DFT results

crystal; space group; system; theory; remark; result; experiment
K2ZnCl2F2; I4/mmm; -; DFT-r2SCAN; -; "average partial charge on potassium by Bader partitioning 0.86 e; average partial charge on zinc by Bader partitioning 1.39 e; average partial charge on chlorine by Bader partitioning -0.74 e; average partial charge on fluorine by Bader partitioning -0.82 e"; -
iseite (Mn2Mo3O8); -; -; revPBE+D3; D3 may have made this false; enthalpy of formation -1.7 eV atom⁻¹; -
BaAu2; P6/mmm; hole transport; HSE06 + SOC; -; "Seebeck coefficient at 300 K and a carrier concentration of 1e+18 cm⁻³ -6 μV/K; Seebeck coefficient at 300 K and a carrier concentration of 1e+19 cm⁻³ -6 μV/K; Seebeck coefficient at 300 K and a carrier concentration of 1e+20 cm⁻³ -5 μV/K; Seebeck coefficient at 300 K and a carrier concentration of 1e+21 cm⁻³ -6 μV/K"; -
Bi2NiMnO6; R3; -; r²SCAN+U; -; "Mn quadrupolar coupling magnitude 3.16 MHz; highest ν_NQR(Mn) 0.947 MHz"; -
Ba2Te3; I41/amd; -; r²SCAN+rVV10; -; "V_zz at the Ba nucleus 5.31 ×10²¹ V/m²; EFG asymmetry (Ba) 0.78; Ba quadrupolar coupling magnitude 30.3 MHz; highest ν_NQR(Ba) 16.6 MHz"; -
CaCu3Ru4O12; Im-3; -; DFT-r2SCAN; -; incompressibility 238 GPa; -
AuRuF7; P-1; -; r²SCAN+rVV10; -; "largest atom-resolved magnetic moment 1.07 Bohr magnetons; saturation magnetisation μ_0M_s 0.00 T; E(lowest non-FM order) − E(FM) -8 meV per magnetic atom"; -
Mg2CrWO6; P1; -; r²SCAN+U; without LO-TO splitting; top zone-centre optical mode 777 1/cm; -
Cr2Ir3Zn; P4/mmm; -; DFT-r2SCAN; -; "d(log moment)/d(log volume) 1.69; K 231 GPa"; -
YNaSTe; Cmmm; -; DFT-HSE06; -; m_h* (harmonic average over directions) 0.328 m_e; -
Ca3La2Pd4; P21/c; -; DFT-r2SCAN; -; DOS at the Fermi level 0.44 per eV per atom; -
HfTaSe2Te2; P-3m1; -; optB88-vdW; -; lowest zone-centre optic mode frequency (negative when imaginary) 10.81 1/cm; -
In4Sn4BiSb3; P-43m; -; DFT (LDA); doubtful: the cell and its end members may not have kept one structure; excess enthalpy over a mechanical mixture of F-43m InSnBi and F-43m InSnSb -0.328 meV/atom; -
Ga2Al2GeO8; C2/m; at 600 K; DFT-r2SCAN; -; "median MFP of heat-carrying phonons 23 nm; median group speed of heat-conducting phonon modes 4.1 km/s; median phonon scattering time for heat-carrying modes 4.9 ps"; -
CrUSe4; P2/m; -; r²SCAN+rVV10; -; "distance to the convex hull 56 meV/atom; cohesive energy E_c 4.51 eV atom⁻¹; crystal density 6.45 g/cm^3; formation enthalpy with spin-orbit coupling -1.098 eV atom⁻¹"; -
BaFeCoP2; I-4m2; (100) face, 3.7 Å thin film; HSE12s; -; "electronic DOS in a window of about ±0.2 eV centered on the Fermi energy 0.116 states/eV per atom; spin polarisation near the Fermi level 99.89 %; highest spin magnetic moment among all atomic sites 3.130 Bohr magnetons"; -
Sc2RhGa8; P4/mmm; -; DFT-r2SCAN; -; "average partial charge on scandium by Bader partitioning 1.42 e; average partial charge on rhodium by Bader partitioning -1.07 e; average partial charge on gallium by Bader partitioning -0.22 e"; -
Ba6BiP3; P21/m; -; r²SCAN+rVV10 shifted to the HSE06 gap; -; "refractive index in the long-wavelength limit 2.83; high-frequency relative permittivity 8.00; real part of the complex refractive index at 589 nm 3.41; long-wavelength refractive-index anisotropy 0.047; birefringence at 589 nm 0.627; E_onset (direct absorption, α = 1/μm) 1.01 eV"; -
B2 VRu; Pm-3m; -; DFT-r2SCAN; -; "mean linear CTE at 300 K 7.6 ppm/°C; average linear thermal expansion coefficient between 300 and 1000 K 8.0 ppm/°C; mean linear CTE at 300 K (full QHA) 8.0 ppm/°C; mode-averaged Grüneisen parameter ⟨γ⟩ at T = 300 K 1.89; thermal pressure coefficient at 300 K 5.6 MPa/K; ZPE-induced relative change in equilibrium volume 0.31 % of volume"; -
SrZnGa2Ge; Imm2; -; DFT-r2SCAN; -; "ratio of absorption cross-section to particle volume for a small sphere suspended in water at wavelengths of 400 to 700 nm 11 μm²/μm³; ratio of absorption cross-section to particle volume for a small sphere suspended in water at wavelengths of 700 to 1350 nm 5.2 μm²/μm³"; -
1T-platinum(IV) sulfide; P-3m1; +1.12% [1-100]/[0001] shear strain; rev-vdW-DF2; without LO-TO splitting; top zone-centre optical mode 333 1/cm; PtS2 (P-3m1): highest zone-centre phonon = 343 cm⁻¹ (film, Raman)
Ba4Zr3TiO12; I4mm; (110) surface, ending in half a plane of O over Ba2ZrTiO2, from the bulk band edges; DFT-r2SCAN; -; valence band maximum below the vacuum level 6.1 eV; -
Fm-3m LaMg3(100) on Pm-3m ThTe(100), fit 4; -; -; r²SCAN+rVV10; -; "W_sep 2.44 J m-2; shortest nearest-neighbor distance across the interface 3.37 Å; work function of LaMg3 minus that of ThTe -0.492 eV"; -
Cu2SiTe2Se; Cmc21; -; DFT-r2SCAN; -; "lattice thermal conductivity along the a axis at 300 K from the Boltzmann transport equation with r2SCAN 4.92 W/mK; component of the lattice thermal conductivity tensor along b at 300 K (DFT-r2SCAN, BTE) 4.84 W/mK; r2SCAN BTE lattice thermal conductivity along c at 300 K 5.14 W/mK; κ-weighted median phonon MFP (r2SCAN, BTE, 300 K) 120.2 nm; isotopically pure average lattice thermal conductivity at 300 K (r2SCAN, BTE) 5.05 W/mK; relative weight of four-phonon processes in the scattering of heat-conducting phonons at 300 K (r2SCAN Boltzmann transport) 13.1 %"; -